## K₂Dy₃O(BO₃)₃ in Cm, #8
r2SCAN results
d_h: 5.4 pC/N
highest piezoelectric charge constant in shear: 41.8 pC/N
largest squared coupling factor of the thickness-shear mode: 18.2 %

## W₃Be in Pm-3n, #223
PBE results
volumetric mass density: 16.00 g/cm3
signed distance to the hull of all other phases (positive above): 242 meV/atom
cohesive energy (E_coh): 7.10 eV atom⁻¹
DOS at E_F: 0.36 per eV per atom

## FeAu3F6 in P-31m
r²SCAN+U results
calculated band gap: 0.7 eV

## RbAlSiO₄ in P6₃, #173
r²SCAN+rVV10 results
volumetric mass density: 3.26 g/cm3
signed distance to the hull of all other phases (positive above): -44 meV/atom
cohesive energy (E_coh): 6.03 eV atom⁻¹
expt.: RbAlSiO4 (Pna21): density = 3.14 g/cm³

## Ta₂CN₂ in P-3m1, #164, compare: mixture
PBE against the same mixture results
PBE decomposition energy E_d (compound minus competing-phase mixture): 316 meV/atom

## thionyl dichloride (SOCl₂) in Pnma, #62
r²SCAN+D4 results
volumetric mass density: 2.09 g/cm3
signed distance to the hull of all other phases (positive above): -45 meV/atom

## NaCdP in Pnma
r2SCAN results
magnetic moment per atom: 0.0 μB/atom

## bcc silver
PBE+D3(BJ) results
V/N: 17 A^3/atom
expt.: Ag (Fm-3m): volume = 17.06 Å³/atom (diffraction)

## KBaRuO₄ in P4/nmm, #129, double counting: following, kelvin: 600
PBEsol+DMFT at 600 K, paramagnetic results
paramagnetic DFT+DMFT gap: 0.0 eV
DMFT long-time local moment along one axis in the paramagnetic state, maximum over sites: 2.0 μB
largest equal-time local moment along one axis in DMFT: 2.41 μB

## Ba₃Sn₂ in P4₃2₁2, #96
PBE+D3(BJ) results
remark: doubtful: the k-points may have missed a band edge, or a crossing of bands
average electron effective mass: 1.24 mₑ

## CuAgIn2Te4 in I-4
LDA results
V/N: 30 A^3/atom

## KRuF₅ in C2/m, #12
r2SCAN results
calculated band gap: 0.8 eV

## InAl₂Sb₃ in I-4m2, #119
B3LYP results
calculated band gap: 1.9 eV

## ZrO2: monoclinic ZrO2 with 2 H added, structure 0af70b
PBEsol results
energy relative to the initial configuration: -1.37 eV

## K₂CoTe₂ in Ibam, #72
r2SCAN results
volumetric mass density: 3.73 g/cm3
signed distance to the hull of all other phases (positive above): -3 meV/atom
cohesive energy (E_coh): 3.01 eV atom⁻¹

## ThCo2Si2 in I4/mmm
r2SCAN results
fraction of incident solar radiation absorbed by a flat surface: 51 %
negative of the ratio of the real to the imaginary part of the permittivity at 633 nm: 0.00
R(633 nm): 41 %
polarization-dependent reflectance difference (633 nm): 11 points
E_p,mid/E_p,max of the three principal plasma energies: 0.74

## TaO2Te in P21/m
r2SCAN results
magnetic moment per atom: 0.0 μB/atom

## 2H-tin disulfide, -1% biaxial strain in the (0001) plane
r²SCAN+D3(BJ) results
directional harmonic mean hole mass ⟨1/m_h*⟩⁻¹: 0.594 mₑ
total energy per atom referenced to zero strain: 2.500 meV/atom
mean in-plane normal stress in the tension-positive convention: -1.730 GPa

## B2 AlIr in Pm-3m
PET-OMAD-S (machine-learned potential) results
polycrystalline P-wave velocity: 5.271 km/s
transverse sound velocity v_t of the polycrystalline aggregate: 2.888 km/s
θ_D from elastic constants: 404.1 K

## ordered SiTe₀.₅S₁.₅ in C2, #5
PET-MAD-S 1.6+D3(BJ) (machine-learned potential) results
V/N: 25 A^3/atom

## rutile germania in P4₂/mnm, #136
HSE06@PBE results
calculated band gap: 3.4 eV
expt.: band gap = 4.68 eV (rutile)

## PtAl₄ in I4/mmm, #139
PBEsol results
N(E) within ~0.2 eV of E_F: 0.385 states/eV per atom
VRH shear modulus G: 49.10 GPa
Young's modulus E in the Hill approximation: 128.2 GPa
stiffness matrix element C11: 161.7 GPa
stiffness matrix element C12: 93.81 GPa
stiffness matrix element C13: 66.89 GPa

## RbAu₅Sn₄ in P-3m1, #164
PBE results
V/N: 27 A^3/atom

## SrCeV2O8 in I-4m2
HSE06 results
calculated minimum vertical gap between the valence and conduction bands: 3.09 eV

## ordered YSe₀.₇₅S₀.₂₅ in Pm-3m, #221
LDA results
calculated band gap: 0.0 eV

## chalcopyrite ZnSnP2 in I-42d
PBE results
VRH shear modulus G: 39.11 GPa
Young's modulus E in the Hill approximation: 97.87 GPa
stiffness matrix element C11: 99.89 GPa
stiffness matrix element C12: 48.02 GPa
stiffness matrix element C13: 48.02 GPa

## cadmium metaarsenate (CdAs₂O₆) in P-31m, #162
HSE06 results
calculated band gap: 4.3 eV

## zinc-blende AlAs in F-43m, at 4 GPa
PBEsol results
directional harmonic mean hole mass ⟨1/m_h*⟩⁻¹: 0.248 mₑ
VRH shear modulus G: 39.64 GPa
Young's modulus E in the Hill approximation: 103.5 GPa
stiffness matrix element C11: 123.4 GPa
stiffness matrix element C12: 71.61 GPa
expt.: AlAs (F-43m) at ambient pressure: shear modulus = 44 GPa, Young's modulus = 116 GPa, C11 = 120.2 GPa; AlAs (zincblende, F-43m) at ambient pressure: C12 = 57.5 GPa

## Ac₂CoMnO₆ in C2/m, #12, double counting: following, kelvin: 600
PBEsol+DMFT at 600 K, paramagnetic results
band gap of the paramagnetic state from DMFT: 2.2 eV
DMFT long-time local moment along one axis in the paramagnetic state, maximum over sites: 3.0 μB
largest equal-time local moment along one axis in DMFT: 3.17 μB

## HgTe in F-43m
revTPSS results
V/N: 36 A^3/atom
expt.: volume = 33.70 Å³/atom (diffraction)

## NaRh₂GaP in Cmcm, #63
r²SCAN+rVV10 results
formation energy from the elements: -0.7 eV atom⁻¹

## RbBaLaTi₃O₉ in Pmn2₁, #31
at 0 K, r²SCAN results
largest component of the clamped Pockels tensor: 85.15 pm/V
constant-strain EO figure of merit n³r in the most favorable direction: 1074.9 pm/V
maximum clamped EO figure of merit n³r/ε_r (ε_r in the field direction): 8.05 pm/V